First-principles data

| Formula | Symmetry | Case | Functional | Remark | Result | expt. |
|---|---|---|---|---|---|---|
| orthorhombic ZnSb | Pbca | - | hybrid DFT (HSE06) | - | length of lattice vector a 6.210 Å; lattice parameter b 7.770 Å; lattice parameter c 8.179 Å | a = 6.218, b = 7.741, c = 8.115 Å (diffraction, on the paper's own axes) |
| Sc$_{4}$Mg$_{5}$Co$_{2}$ | P2/m | - | DFT (r2SCAN) | - | formation energy from the elements -0.09 eV per atom | - |
| SrAuO$_{2}$ | C2/m | - | DFT (LDA) | doubtful: it includes the strain energy of another functional's geometry | formation energy from the elements -1.90 eV per atom | - |
| LiMnPO4 | Pnma | - | revPBE | - | formation energy from the elements -1.99 eV per atom | - |
| RuAl2 | I4/mmm | -0.75% uniaxial strain along [110] | GAM | - | lowest zone-centre optic mode frequency (negative when imaginary) 279.5 cm⁻¹ | - |
| SrTiO3 | - | Co migration by the interstitial mechanism, tetragonal, charge +3, unpaired electrons: 2 | RPA+ on r²SCAN's orbitals | If the spin changes on the way, to 4 unpaired electrons, the barrier in HSE06 could be as low as 1.76 eV; this method missed its lab check | E$_{mig}$ for diffusion in three dimensions 1.90 eV | - |
| In2Te3 | Cc | - | GW (G₀W₀@r²SCAN) | - | calculated smallest valence-to-conduction band separation at the same k-point 1.41 eV; quasiparticle weight at the valence band maximum 0.75; quasiparticle residue at the bottom of the conduction band 0.78; calculated band gap including spin-orbit coupling 1.27 eV; calculated minimum direct band gap with spin-orbit coupling 1.27 eV | In2Te3 (F-43m): smallest direct gap = 1.14 eV (298 K); In2Te3 (sphalerite, high-temperature, F-43m): band gap = 1.0 eV (298 K, approximate) |
| K$_{2}$TlLaO$_{4}$ | P2/m | - | r²SCAN + spin-orbit coupling | - | r2SCAN band gap with spin-orbit coupling 1.42 eV | - |